DFT results

calcium titanium iridium silicide Ca₂TiIr₄Si₃ [P4̄m2, no. 115]
functional: r2SCAN
interband ε2 (3 eV): 17
interband ε2 (5 eV): 8.8

TiW intermetallic [Fd3̄m, no. 227], (331) face
functional: PBEsol
work function: 4.02 eV

rhombohedral bismuth iron oxide, -3% biaxial strain in the (0001) plane
functional: r2SCAN
largest spin moment on one atom: 3.851 μB
energy relative to the unstrained cell: 23.30 meV/atom
mean in-plane stress, positive in tension: -10.39 GPa
observed: BiFeO3 (R3c): ordered moment 3.9 μB (for Fe, give or take 0.2, including the spin that spreads onto neighbouring oxygen, at 5 K, by inelastic neutron scattering, on a single crystal)

rhodium tin sulfide RhSnS [P2₁/c, no. 14]
functional: HSE06
computed least direct gap: 0.90 eV
computed band gap with spin-orbit coupling: 0.55 eV
computed least direct gap with spin-orbit coupling: 0.89 eV

potassium neodymium copper sulfide KNd₂CuS₄ [Cmcm, no. 63]
functional: r2SCAN
vibrational free energy (50 K): 30 meV/atom
vibrational free energy (100 K): 26 meV/atom
vibrational free energy (200 K): 6 meV/atom
vibrational free energy (298 K): -24 meV/atom
vibrational free energy (600 K): -161 meV/atom
vibrational free energy (1000 K): -402 meV/atom

CaSiN2 [Pna21], S substituting for N (site 2 of 2), 1 in 16
functional: SevenNet-0 (machine-learned potential)
substitution energy: 0.90 eV

Cd₂K₂TlRbO₄ [P4mm, no. 99], 2 + 2 superlattice
functional: SCAN+rVV10
remark: doubtful: it includes the strain energy of another functional's geometry
energy of formation: -1.09 eV per atom

YInO3 [Pnma]
functional: r2SCAN
distance to the next valence band: 0.08 eV